Calculated properties

FeAuBr4 (P-42c); r2SCAN+U+rVV10; energy above hull: 130 meV/atom; density: 5.22 g/cm³; formation energy with spin-orbit coupling: -0.352 eV/atom
Nb (Cccm, No. 66); r2SCAN; phonon-limited resistivity at 300 K: 37.0 μΩ cm; vs measured: Nb (bcc, Im-3m): resistivity = 14.6 μΩ cm (293 K)
La3Re2O9 (P-1, No. 2); r2SCAN + SOC; r2SCAN gap with the coupling: 0.43 eV
Ba2YInSe5 (Cmc21, No. 36); r2SCAN0; computed least direct gap: 3.06 eV; vs measured: band gap = 2.31 eV (powder, diffuse reflectance)
SrPtSn (P213, No. 198); r2SCAN; volume: 28.5 Å³/atom; vs measured: SrPtSn (Pnma): volume = 23.97 Å³/atom (diffraction)
KAlP2S6 (Fdd2, No. 43); r2SCAN+rVV10; mean Bader basin volume (K): 20.7 Å³; mean Bader basin volume (Al): 4.8 Å³; mean Bader basin volume (P): 11.4 Å³; mean Bader basin volume (S): 32.4 Å³
Al2Si2O7 (C2/c, No. 15); r2SCAN; elastic constant (C11): 173 GPa; elastic constant (C12): 83.2 GPa; elastic constant (C13): 91.1 GPa; elastic constant (C22): 320 GPa; elastic constant (C23): 118 GPa; elastic constant (C33): 310 GPa
MgZnSeS (R3m), Mg on Zn's site, in the growth that favours it most; r2SCAN with HSE06 band edges; formation energy with Fermi level at valence band top (charge 0): 0.03 eV
Zr4N3 (C2/m, No. 12); r2SCAN; highest mode slope: 3.9 cm-1/GPa; highest mode Gruneisen parameter: 1.52; least Gruneisen parameter of modes from 50 cm-1: 0.7; bulk modulus: 209 GPa
UNi4Sn (F-43m, No. 216); r2SCAN; permittivity at 633 nm (ε1): 11; permittivity at 633 nm (ε2): 23
KAgBaCl4 (P21/m, No. 11); r2SCAN+rVV10 shifted to the HSE06 gap; refractive index at long wavelengths: 1.73; electronic permittivity: 3.00; refractive index at 589 nm: 1.76; birefringence at long wavelengths: 0.050; birefringence at 589 nm: 0.054; Abbe number: 40
Cs3RbN6Cl2 (P4, No. 75); r2SCAN; static dielectric constant: 6.9
Hf2NiCu3Al2(11-20) surface (P3m1, No. 156), 8.3 Å thick film; PBEsol; work function: 4.57 eV
Sc5Pt4Si6 (Immm); r2SCAN; shear modulus: 83 GPa; Young's modulus: 210 GPa
Sr3InRhO6 (R-3c), Li on Sr's site; r2SCAN with HSE06 band edges (remark: further charges may be stable); zero phonon line (electron capture at charge 0): 2.48 eV; relaxation energy (electron capture at charge 0): 0.66 eV; mean phonon energy (electron capture at charge 0): 60 meV; lower bound on the Huang Rhys factor (electron capture at charge 0): 11.1; classical barrier to nonradiative capture (electron capture at charge 0): 1.25 eV; emission peak if radiative (electron capture at charge 0): 1.82 eV
V2Mo7 (P-3m1, No. 164); r2SCAN; nearest neighbours (Mo–Mo): 2.68 Å; nearest neighbours (V–Mo): 2.69 Å
MnRhPtIn (F-43m); PBEsol (remark: doubtful: the cell is unstable against strain in DFT); elastic constant C11: 127.4 GPa; elastic constant C12: 212.5 GPa; elastic constant C44: 98.45 GPa
SrB2C8 (C2/c, No. 15); HSE06; computed band gap: 0.78 eV
AgAlS2 (P3m1); r2SCAN; energy relative to the I-42d structure: 73.86 meV/atom
ScFeOs (Imma, No. 74); r2SCAN; sizes of spin moments (with spin-orbit coupling, Sc): 0.34 μB; sizes of spin moments (with spin-orbit coupling, Fe): 2.73 μB; sizes of spin moments (with spin-orbit coupling, Os): 0.33 μB; net spin moment (with spin-orbit coupling): 2.40 μB per formula unit
ScZr9O20 (P1, No. 1); r2SCAN; computed band gap: 0.00 eV
NiPt2Te6 (C2/m); r2SCAN+rVV10; electrons per atom (filled shells, Te 5p): 4.2; band centre from the Fermi level (filled shells, Te 5p): -3.50 eV
ordered Sc2Se2.5S0.5 (C2/m, No. 12); r2SCAN + SOC (remark: The undoped crystal's own electrons and holes change the coefficient by 10 μV/K or more up to 10²⁰ per cm³ at 300 K, up to 10²⁰ at 600 K and up to 10²¹ at 900 K, and the second set's often at heavier doping and lower temperature too. Those values, of which some even have their sign reversed, hang on the overlap, and on giving electrons and holes the same relaxation time. r2SCAN can close a real gap. HSE06 gives these bands a gap of 0.40 eV); undoped Seebeck coefficient (third, 300 K): 151 μV/K; undoped Seebeck coefficient (third, 600 K): 198 μV/K; undoped Seebeck coefficient (third, 900 K): 210 μV/K
C5H5BBrF4N (C2/c, No. 15); HSE06; computed band gap: 4.79 eV
Ba3SrMg4F16 (Cm, No. 8), electrons; r2SCAN + SOC; Seebeck coefficient at 600 K (doping 1e+18 per cm³): -507 μV/K; Seebeck coefficient at 600 K (doping 1e+19 per cm³): -311 μV/K; Seebeck coefficient at 600 K (doping 1e+20 per cm³): -134 μV/K
Tl3PS4 (Pnma, No. 62), at 300 kelvin; r2SCAN+rVV10; frequency below which heat is carried in 100 nm grains (50%): 21 cm-1; frequency below which heat is carried in 100 nm grains (90%): 118 cm-1
LaCuO3 (R-3c, No. 167); HSE06; lowest optical phonon at the zone centre (negative if imaginary): -465.1 cm⁻¹
Ta2Pd (P4/nmm); optB88-vdW; density of states within about 0.2 eV of the Fermi level: 0.817 states/eV per atom
amorphous Si9Se73Te18; r2SCAN with HSE06's shift (remark: a learned potential made the glass; this method failed a lab check: Tauc gap, between like materials); computed Tauc gap: 1.055 eV
Ag2GeTeS2 (Imm2), Al on Ge's site, in the growth that favours it most; r2SCAN+rVV10 with HSE06 band edges; formation energy with Fermi level in mid gap: 0.86 eV
Cs5AtBr4 (Immm, No. 71); r2SCAN+rVV10; formation energy: -1.92 eV/atom
Tm3Sb (P42/n, No. 86); r2SCAN+rVV10; interband ε2 (3 eV): 9.5; interband ε2 (5 eV): 7.4